DFT results

1. orthorhombic calcium orthostannate (Pbam, no. 55): r²SCAN mean atomic volume 13.0 Å³ per atom [lab value: volume 13.02 Å³/atom (diffraction)]
2. Sn2VS4Te2 (Cm): rev-vdW-DF2 mean atomic volume 24.4 Å³ per atom
3. cristobalite-type germania (P41212, no. 92): HSE06 mean atomic volume 15.6 Å³ per atom [lab value: GeO2 (P42/mnm): volume 9.26 Å³/atom (diffraction)]
4. hexagonal NaLuPt6Ag2B2 (P6/mmm, no. 191): r²SCAN mean atomic volume 16.5 Å³ per atom
5. orthorhombic magnesium mercury telluride (MgHg2Te3) (Cmc21, no. 36): r2SCAN+rVV10 mean atomic volume 34.3 Å³ per atom
6. Cm2MoN4 (Fddd): r²SCAN mean atomic volume 15.6 Å³ per atom
7. monoclinic BeCu2SnSe2S2 (C2, no. 5): r²SCAN mean atomic volume 19.9 Å³ per atom
8. BaPtZnIn (R3m), +0.75% uniaxial strain along [0001]: r2SCAN+SOC mean atomic volume 26.7 Å³ per atom
9. trigonal titanium vanadium gallium nitride (Ti3VGa2N2) (P3m1, no. 156): PBEsol mean atomic volume 12.3 Å³ per atom
10. trigonal ordered Sn0.5Ge0.25Si0.25 (P3m1, no. 156): LDA mean atomic volume 26.5 Å³ per atom
11. monoclinic sodium silver iron chloride (NaAgFeCl5) (C2/c, no. 15): r2SCAN+U+rVV10 mean atomic volume 25.8 Å³ per atom
12. Ba2HfTaO6 (P4/mmm): r²SCAN mean atomic volume 14.1 Å³ per atom
13. YAm6O12 (R-3): r²SCAN mean atomic volume 14.7 Å³ per atom
14. cubic cobalt zinc silicide (Co2ZnSi) (Fm-3m, no. 225): r²SCAN mean atomic volume 10.8 Å³ per atom
15. hexagonal molybdenum rhodium carbide (Mo2RhC) (P63/mmc, no. 194): r2SCAN+SOC mean atomic volume 12.9 Å³ per atom
16. AlInSe3 (R3m): rev-vdW-DF2 mean atomic volume 25.1 Å³ per atom
17. tetragonal intermetallic TiAu3 (P4/mmm, no. 123): PET-OMat-S (machine-learned potential) mean atomic volume 17.6 Å³ per atom
18. NbNi2Ag3Al2 (P3m1): r²SCAN mean atomic volume 15.4 Å³ per atom
19. Ti3MoSi2 (Fmm2): PBEsol mean atomic volume 14.8 Å³ per atom
20. 3R-WS2 (R3m): rev-vdW-DF2 mean atomic volume 18.0 Å³ per atom [lab value: volume 17.74 Å³/atom (diffraction)]
21. rhombohedral titanium dibromide (R3m, no. 160): rev-vdW-DF2 mean atomic volume 22.6 Å³ per atom
22. tetragonal intermetallic CoCuAl (I4mm, no. 107), -0.75% uniaxial strain along [100]: PBEsol mean atomic volume 11.6 Å³ per atom
23. orthorhombic intermetallic Ta2NiRh (Pmm2, no. 25), 3 + 3 superlattice: HSE06 mean atomic volume 14.9 Å³ per atom
24. orthorhombic carbon dioxide (Pnma, no. 62), at 2 GPa: r2SCAN+D3(BJ) mean atomic volume 12.2 Å³ per atom [lab value: CO2 (Pa-3) at ambient pressure: volume 14.82 Å³/atom (150 K, diffraction)]